Simulation summary

crystal & space group & system & measured & method & remark & result \\
\hline
CrVWO6 & P42nm & - & - & r²SCAN & - & V/N 10 Å^3/atom \\
rhombohedral Ca$_4$VO$_5$ & R-3m & transition: Néel & - & r²SCAN+U fit to orders, mean field & - & MFA antiferromagnetic transition temperature T_N by energy-mapping analysis 710 K \\
CaB2C2 & I4/mcm & - & - & the RPA on the volume (on PBEsol's orbitals) & - & RPA equilibrium volume 10.61 Å^3/atom \\
monoclinic Ge$_9$As$_2$Te$_9$ & Cm & - & - & r²SCAN+rVV10 & - & calculated density 6.09 g/cm^3; decomposition energy (negative if stable) 47 meV/atom; atomisation energy per atom 3.28 eV atom⁻¹ \\
zinc-blende InP & F-43m & -2.25% [001] uniaxial strain, lateral dimensions fixed & unstrained InP (F-43m): hole mass 0.64 m_e (density-of-states) & revPBE & - & hole effective mass (harmonic mean over directions) 0.099 mₑ; total energy per atom referenced to zero strain 3.584 meV/atom; uniaxial stress σ (positive in tension) -1.895 GPa \\
AlSb & F-43m & - & volume 28.86 Å³/atom (diffraction) & r²SCAN & - & V/N 29 Å^3/atom \\
hexagonal LiBaAs & P6$_3$/mmc & - & - & HSE & - & calculated electronic band gap 1.6 eV \\
kotulskite (PdTe) & - & at 3 gigapascals & - & rev-vdW-DF2 & - & lowest optical-branch frequency at the BZ center (negative for an imaginary mode) 85.72 1/cm \\
RbCoBr3 & P63/mmc & - & RbCoBr3 (phase not stated): ordered moment 3.4 μB (for Co) & r²SCAN+rVV10 & - & largest atomic magnetic moment 2.52 μB; magnetization 0.00 T; energy advantage of parallel spin alignment over the best alternative arrangement -83 meV per magnetic atom \\
monoclinic Sr$_3$NiRu$_2$O$_9$ & C2/c & - & - & a study of an altermagnet's splitting in HSE06 (with r²SCAN's k-mesh correction) & from a coarse k-mesh & average altermagnetic spin splitting (HSE06) 0.018 eV \\
monoclinic K$_3$(NO$_2$)$_2$I & Cm & - & - & r²SCAN & - & formation energy per atom -1.1 eV atom⁻¹ \\
tetragonal Li$_2$CN$_2$ & I4/mmm & - & - & r²SCAN & - & formation energy per atom -0.8 eV atom⁻¹ \\